First-principles data

| compound | symmetry | system | functional | atomic volume [Å^3/atom] | lab value |
|---|---|---|---|---|---|
| Au2AgZn | P4/mmm | at 16 GPa | PET-OMAD-S (machine-learned potential) | 15 | - |
| hexagonal In2MnHf6 | P-62m | - | r2SCAN | 21 | - |
| monoclinic VIn2F6 | C2/m | without spin polarization | PBEsol | 16 | - |
| Zr2AuAl2 | P4/mbm | - | r2SCAN | 19 | - |
| VMn5Ga4 | P4/mmm | - | r2SCAN | 14 | - |
| orthorhombic In3Nb13 | Amm2 | - | r2SCAN | 19 | - |
| monoclinic TaCrMg2N4 | P2/m | +0.75% [100] uniaxial strain | HSE06 | 10 | - |
| orthorhombic VNb5S8 | Pbam | - | r2SCAN | 18 | - |
| c-BAs | - | at 3 GPa | r²SCAN+D4 | 13 | BAs (F-43m) at ambient pressure: volume = 13.63 Å³/atom (diffraction) |
| rhombohedral PdCoO3 | R-3 | - | r²SCAN+U | 11 | - |
| monoclinic AlB3P4 | Cm | (010) in-plane biaxial strain of -0.8% | CHGNet 0.3.0 (machine-learned potential) | 14 | - |
| portlandite (CaO2H2) | - | - | vdW-DF3-opt2 | 11 | volume = 10.96 Å³/atom (298 K, diffraction) |